Task: estimate the hybrid DFT (HSE06) result for Mg3SSe2 (Immm).
Answer: enthalpy of formation -1.46 eV/atom

Q: What does MACE-MPA-0 (machine-learned potential) give for La2Ti2O7 (C2/m)?
A: The enthalpy of formation is -3.48 eV/atom.

Task: estimate the DFT (r2SCAN) result for Cs3MoO5 (cesium molybdenum oxide) (I4/mmm, no. 139).
Answer: enthalpy of formation -2.02 eV/atom

Task: estimate the DFT (PBEsol) result for CoNiCu4Al4 intermetallic (Cm, no. 8).
Answer: enthalpy of formation -0.21 eV/atom

Task: estimate the PET-MAD-S 1.6 (machine-learned potential) result for InGa3PAs3 (Pmm2).
Answer: enthalpy of formation -0.43 eV/atom

Task: estimate the DFT (r2SCAN) result for La3Pt4Sn4 intermetallic (Immm, no. 71).
Answer: enthalpy of formation -0.99 eV/atom

Q: What does DFT (r2SCAN) give for hexagonal Mn3Ge?
A: The enthalpy of formation is -0.12 eV/atom.

Task: estimate the DFT (r2SCAN) result for VW3 (Fm-3m).
Answer: enthalpy of formation -0.09 eV/atom

Task: estimate the r²SCAN+rVV10 result for Y2MoRu3 intermetallic (R-3m, no. 166).
Answer: enthalpy of formation -0.28 eV/atom

Task: estimate the DFT (r2SCAN) result for D022 MoNi3 (I4/mmm, no. 139).
Answer: enthalpy of formation -0.03 eV/atom

Q: What does DFT (r2SCAN) give for RbTaTeO6 (P-31c, no. 163)?
A: The enthalpy of formation is -2.06 eV/atom.

Q: What does DFT (r2SCAN) give for Ca5Zr3F22 (P21212)?
A: The enthalpy of formation is -4.18 eV/atom.

Task: estimate the PET-OMat-S (machine-learned potential) result for stannite Cu2HgSnS4.
Answer: enthalpy of formation -0.30 eV/atom

Experiment gives Na2S5 (Pnma) a formation enthalpy of -410 kJ/mol, or -0.61 eV/atom (powder, 298.15 K, experimental value quoted from the National Bureau of Standards tables).
Task: estimate the hybrid DFT (HSE06) result for disodium pentasulfide (Pnma, no. 62).
Answer: enthalpy of formation -0.51 eV/atom

Q: What does DFT (PBEsol) give for CoMoAs2 (P63/mmc)?
A: The enthalpy of formation is -0.34 eV/atom.

Q: What does r²SCAN+rVV10 give for CaAuScTe3 (calcium gold scandium telluride) (P2_1/m, no. 11)?
A: The enthalpy of formation is -1.22 eV/atom.

Q: What does DFT (r2SCAN) give for Cs4TeO5 (I4, no. 79)?
A: The enthalpy of formation is -1.54 eV/atom.

Q: What does DFT (r2SCAN) give for Ni5PtAl6 (Cmmm)?
A: The enthalpy of formation is -0.73 eV/atom.

Task: estimate the DFT (r2SCAN) result for Zr2CuSi2PSe (P4/nmm).
Answer: enthalpy of formation -0.96 eV/atom

Task: estimate the DFT (r2SCAN) result for Nb3GaC2 (niobium gallium carbide) (P6_3/mmc, no. 194).
Answer: enthalpy of formation -0.64 eV/atom

Task: estimate the DFT (r2SCAN) result for Pa2NiC2 (protactinium nickel carbide) (I4/mmm, no. 139).
Answer: enthalpy of formation -0.55 eV/atom

Task: estimate the DFT (r2SCAN) result for Sc2AgGa9 intermetallic (P4/mmm, no. 123).
Answer: enthalpy of formation -0.27 eV/atom

Task: estimate the DFT (PBEsol) result for Hf4SnBN4 (I4/m).
Answer: enthalpy of formation -1.22 eV/atom

Task: estimate the DFT (r2SCAN) result for Fe7Ni8Ga intermetallic (I4/mmm, no. 139).
Answer: enthalpy of formation -0.13 eV/atom

Q: What does DFT (r2SCAN) give for Li2PdF6 (P42/mnm)?
A: The enthalpy of formation is -2.30 eV/atom.

Q: What does HSE06+D3 give for SrCa2Sn3Te6 (strontium calcium tin telluride) (P-3m1, no. 164)?
A: The enthalpy of formation is -1.07 eV/atom.

Q: What does DFT (r2SCAN) give for CsCdRhF6 (cesium cadmium rhodium fluoride) (Imma, no. 74)?
A: The enthalpy of formation is -2.35 eV/atom.

Task: estimate the DFT (PBEsol) result for Pd3InSn2 (P6/mmm) (P6/mmm order with 30% unlike pairs).
Answer: enthalpy of formation -0.50 eV/atom

Task: estimate the DFT (r2SCAN) result for MgIn8Sn2 (C2/m).
Answer: enthalpy of formation 0.05 eV/atom

Q: What does r²SCAN+rVV10 give for La6MnSb15 (lanthanum manganese antimonide) (Imm2, no. 44)?
A: The enthalpy of formation is -0.87 eV/atom.

Q: What does DFT (r2SCAN) give for Fr3Mg2F7 (francium magnesium fluoride) (I4/mmm, no. 139)?
A: The enthalpy of formation is -3.31 eV/atom.

Q: What does DFT (r2SCAN) give for CaC4O4 (I41/amd)?
A: The enthalpy of formation is -1.23 eV/atom.